Simulation summary

Compound  Symmetry  Method  Remark  Result  observed
orthorhombic Pa2BeB10  Pbam  r2SCAN meta-GGA  -  energy above hull 0.0 meV/atom; cohesive energy 6.56 eV/atom; states at Fermi level 0.47 per eV per atom; unenhanced Sommerfeld coefficient 14.6 mJ/(mol K²); density 7.88 g/cm³; formation energy with spin-orbit coupling -0.523 eV/atom  -
orthorhombic CoRu  Pmma  r²SCAN+DMFT at 600 K with a fixed double counting  -  magnetic ions' share of the states at the poorer edge of the gap by DMFT, taken as 0 if there is no gap or a wide band sets it 0.00 %; electronic heat capacity coefficient by DMFT 12.8 mJ/(mol K²)  -
YAg  Pm-3m  PET-OMAD-S (machine-learned potential)  -  mean linear thermal expansion coefficient at 300 K 16.30 10⁻⁶/K; mean Grüneisen parameter at 300 K 1.875; heat capacity at constant pressure at 300 K 50.22 J/(mol K); entropy at 298.15 K 91.74 J/(mol K)  -
melt-quenched amorphous Sn0.54Zn0.46Ox  -  r²SCAN+rVV10  a learned potential made the glass  vibrational entropy at 300 K 2.56 k_B per atom; zero-point energy 64.2 meV/atom  -
cubic Sc2O3  -  r²SCAN, harmonic  -  vibrational entropy at 298 K by r2SCAN 77.5 J/(mol K); highest phonon at Γ without the LO shift by r2SCAN 667 cm⁻¹; most imaginary phonon (negative, or 0 if there is none) by r2SCAN 0 cm⁻¹; lowest optical phonon at Γ (negative if imaginary) by r2SCAN 165 cm⁻¹; mean phonon frequency by r2SCAN 378 cm⁻¹; zero-point energy by r2SCAN 70.4 meV per atom  standard entropy 77 J/(mol K) (298.15 K, evaluated compilation), highest zone-centre phonon 669 cm⁻¹ (powder, Raman)
orthorhombic NbVFe  Amm2  r2SCAN meta-GGA  -  energy above hull 6 meV/atom; cohesive energy 5.33 eV/atom; states at Fermi level 0.66 per eV per atom; unenhanced Sommerfeld coefficient 4.65 mJ/(mol K²); density 7.70 g/cm³  -
monoclinic K3Tb(PO4)2  P21/m  r2SCAN meta-GGA  -  isochoric heat capacity (50 K) 56 J/(mol K); isochoric heat capacity (100 K) 134 J/(mol K); isochoric heat capacity (200 K) 210 J/(mol K); isochoric heat capacity (298 K) 252 J/(mol K); isochoric heat capacity (600 K) 312 J/(mol K); isochoric heat capacity (1000 K) 333 J/(mol K)  -
orthorhombic Sr3SSe2  Immm  PET-OMAD-S (machine-learned potential)  -  lowest optical phonon at the zone centre (negative if imaginary) 88.14 cm⁻¹; mean linear thermal expansion coefficient at 300 K 13.71 10⁻⁶/K; mean Grüneisen parameter at 300 K 1.421; heat capacity at constant pressure at 300 K 147.12 J/(mol K); entropy at 298.15 K 234.96 J/(mol K)  -